CaGeF6 [Fm-3m]
functional: DFT-r2SCAN
bulk modulus: 66 GPa

LiNiO2 (lithium nickel oxide) [P2_1/c]
functional: DFT-HSE06
formation energy: -1.53 eV per atom
observed: LiNiO2 (R-3m): formation enthalpy = -593.2 kJ/mol (powder, 298 K, high-temperature oxide melt drop solution calorimetry)

MgPd5Ag4 [P4/mmm]
functional: DFT-PBEsol
density of states within about 0.2 eV of the Fermi level: 0.289 states/eV per atom
shear modulus (Hill average): 36.32 GPa
Young's modulus (Hill average): 100.4 GPa
elastic constant C11: 150.4 GPa
elastic constant C12: 136.9 GPa
elastic constant C13: 139.6 GPa

BaCu2Zn [R3m]
functional: DFT-r2SCAN
plasma frequency: 5.03 eV
rms Fermi velocity: 5.98 ×10⁵ m/s
resistivity times mean free path: 13.2 ×10⁻¹⁶ Ω m²
lowest plasma frequency: 3.16 eV
highest plasma frequency: 5.74 eV
resistivity times mean free path along best axis: 10.9 ×10⁻¹⁶ Ω m²

Ca5Al2Si2N8 [Pbcn], at 300 K
functional: DFT-r2SCAN
lattice thermal conductivity: 4.5 W/(m K)
isotopically pure lattice thermal conductivity: 4.6 W/(m K)
lattice thermal conductivity in 100 nm grains: 3.3 W/(m K)
lattice thermal diffusivity: 2.0 mm²/s
isochoric heat capacity: 2.29 MJ/(m³ K)
heat capacity weighted anharmonic linewidth percent of frequency: 1.7

VSnO4 [Pmn2_1]
functional: DFT (LDA)
net magnetic moment: 0.17 μB per atom

Au2Ag5 [C2/m]
functional: r2SCAN+rVV10
density of states within about 0.2 eV of the Fermi level: 0.245 states/eV per atom

Y2CuGa2Ge [P-6m2]
functional: DFT-r2SCAN
unscreened plasma energy of free electrons: 3.72 eV
least unscreened plasma energy over polarisations: 2.26 eV
lowest plasmon: 14.40 eV
sunlight absorbed by an opaque piece: 50 %
daylight through a 10 nm film: 36 %
width of hyperbolic range: 0.00 eV

Cu3Au-type PtCu3, (001) plane strained biaxially by +2.4%
functional: MEAM (force field)
volume: 12.9 Å³ per atom

Mg3ZnV2O8 [R-3m], under uniaxial strain of -1.2% in the [0001] direction
functional: PBEsol+DMFT
largest lasting moment of a d shell in the paramagnet: 0.978 μB
largest instantaneous moment of a d shell: 1.534 μB

La4Ag3Au [Pmm2]
functional: DFT-r2SCAN
states at the Fermi level per eV per atom of its element (La 5d): 1.00
states at the Fermi level per eV per atom of its element (La 4f): 0.10
states at the Fermi level per eV per atom of its element (Ag 4d): 0.038
states at the Fermi level per eV per atom of its element (Au 5d): 0.048

MnCo2Ga4 [R-3m]
functional: DFT-r2SCAN
ratio of the second-greatest to the greatest of the three principal plasma energies: 1
share of sunlight that a flat surface absorbs: 46 %
transmittance of daylight through a film 200 nm thick: 0.00 %
plasmonic quality −ε1/ε2 at 555 nm: 0.00
reflectance at 555 nm: 45 %
contrast of the reflectance between polarisations at 555 nm: 13 points

C16H10O6 [P21/c]
functional: r2SCAN+rVV10
mean Bader charge (C): 0.32 e
mean Bader charge (H): 0.20 e
mean Bader charge (O): -1.18 e

In2Ga2S5Se [C2], -4.5% uniaxial strain along [100], other dimensions held
functional: DFT-PBEsol
lowest optical phonon at the zone centre (negative if imaginary): 56.73 cm⁻¹

Hf4TaFe5 [P4/mmm]
functional: DFT-r2SCAN
states at Fermi level with spin-orbit coupling: 0.40 per eV per atom
cohesive energy with spin-orbit coupling: 5.59 eV/atom

Li6TlIrO6 [R-3m]
functional: DFT-r2SCAN
electrons per atom (filled shells, O 2p): 5.2
band centre from the valence band top (filled shells, O 2p): -3.44 eV